DFT results

Within HSE06, the V-W-Ru compound V₄WRu (P4/mmm) is found to have a cell volume per atom of 13.4 Å³ per atom. Within MACE-MPA-0 (machine-learned potential), wurtzite GaN (P63mc) is found to have a cell volume per atom of 11.7 Å³ per atom. When it is measured, the volume is 11.52 Å³/atom (diffraction). Within HSEsol, the Pd-Pt-Zn-Cd compound Pd₆Pt₂ZnCd₃ (I4mm) is found to have a cell volume per atom of 15.3 Å³ per atom. LiMgSc₅V₂N₈ (P2/m) was studied in r2SCAN, where its cell volume per atom equals 10.5 Å³ per atom. Within SCAN+rVV10, SnSSe (R3m) (remark: doubtful: it relaxed to a cell whose proportions differ from the given one's by over 8%) is found to have a cell volume per atom of 23.9 Å³ per atom. Within r2SCAN, CsGdOs₄Si₄ (cesium gadolinium osmium silicide) (P4/mmm) is found to have a cell volume per atom of 20.9 Å³ per atom. Within r2SCAN, the Sr-Pd-Au-Zn compound Sr₂Pd₃AuZn₄ (P4̄m2) is found to have a cell volume per atom of 20.1 Å³ per atom. Within r2SCAN, La₃Al₂Si₂ (lanthanum aluminum silicide) (Immm) is found to have a cell volume per atom of 25.8 Å³ per atom. Ba₄Mo₃O₁₀ (barium molybdenum oxide) (P2₁) was studied in HSE06, where its cell volume per atom equals 15.3 Å³ per atom. Within r2SCAN, SrPt3In6 (P21/m) is found to have a cell volume per atom of 23.4 Å³ per atom. Within r2SCAN, the Ti-Ta-W compound TiTaW₄ (Cmmm) is found to have a cell volume per atom of 16.2 Å³ per atom. Within r2SCAN+U, CuCoCrO₄ (copper cobalt chromium oxide) (P4₁22) is found to have a cell volume per atom of 9.7 Å³ per atom. BeCu₂PbSe₄ (beryllium copper lead selenide) (C2) was studied in MACE-MPA-0 (machine-learned potential), where its cell volume per atom equals 22.9 Å³ per atom. Within r2SCAN, AlIn₃AsSb₃ (Cm) is found to have a cell volume per atom of 31.9 Å³ per atom. Within r2SCAN, the Ta-Nb-Mo compound TaNb₂Mo₂ (Cmcm) is found to have a cell volume per atom of 16.9 Å³ per atom. Within PBEsol, Cu₂InGaTe₄ (copper indium gallium telluride) (I4̄2m) (+0.5% biaxial strain in the (001) plane) is found to have a cell volume per atom of 28.2 Å³ per atom. ordered MgSe₀.₂S₀.₈ (I4/mmm) was studied in r2SCAN, where its cell volume per atom equals 18.2 Å³ per atom. Within r2SCAN, Fr₃PdF₅ (francium palladium fluoride) (P4/mbm) is found to have a cell volume per atom of 24.4 Å³ per atom. C₁₈H₃₄B₂FeN₂ (P1̄) was studied in r2SCAN+rVV10, where its cell volume per atom equals 8.1 Å³ per atom. Within r2SCAN, the La-Cu-Au compound La₆CuAu₅ (Immm) is found to have a cell volume per atom of 26.5 Å³ per atom. Ta3Ru (Cmcm) was studied in r2SCAN+rVV10, where its cell volume per atom equals 16.7 Å³ per atom. V4Ru6ZnIn (I4/mmm) was studied in SG4, where its cell volume per atom equals 13.7 Å³ per atom. Within HISS, Sc₃BiAs₄O₁₆ (P2) is found to have a cell volume per atom of 11.1 Å³ per atom. the Ni-Ru-Al compound NiRu₃Al₄ (Pmmm) was studied in r2SCAN, where its cell volume per atom equals 12.9 Å³ per atom.